Simulation summary

a Pourbaix diagram (r²SCAN+rVV10, with tabulated energies of ions and oxides) gives ordered ZnSnSb1.5P0.5 in C2 (pH: 7) a Gibbs free energy relative to the stable Pourbaix phases at 1.23 V and pH 7 of 5.03 eV/atom, an atomic fraction lost to dissolution or gas evolution at pH 7 and 1.23 V (excluding O and H) of 8 % and a PBR based on oxygen-containing solid products (pH 7, 1.23 V) of 1.2.
a Pourbaix diagram (r²SCAN, with tabulated energies of ions and oxides) predicts that Ni7PtSi8 in P-1 (pH: 7) has a Gibbs free energy relative to the stable Pourbaix phases at 1.23 V and pH 7 of 5.15 eV/atom, an atomic fraction lost to dissolution or gas evolution at pH 7 and 1.23 V (excluding O and H) of 88 % and a PBR based on oxygen-containing solid products (pH 7, 1.23 V) of 0.3.
a Pourbaix diagram (r²SCAN, with tabulated energies of ions and oxides) gives Cu17AlP9 in I-4m2 (pH: 7) a Gibbs free energy relative to the stable Pourbaix phases at 1.23 V and pH 7 of 3.93 eV/atom, an atomic fraction lost to dissolution or gas evolution at pH 7 and 1.23 V (excluding O and H) of 31 % and a PBR based on oxygen-containing solid products (pH 7, 1.23 V) of 1.2.